Q: What does evGW0 from PBE give for cubic K₂Sn₂O₃?
A: The least direct gap by evGW0 is 2.44 eV.

Experiment gives BaSrTi2O6 (alloy, Pm-3m) a smallest direct gap of 3.96 eV (film, optical transmittance).
Task: estimate the evGW0 from r²SCAN result for BaSrTi₂O₆ (space group Cm).
Answer: least direct gap by evGW0 4.68 eV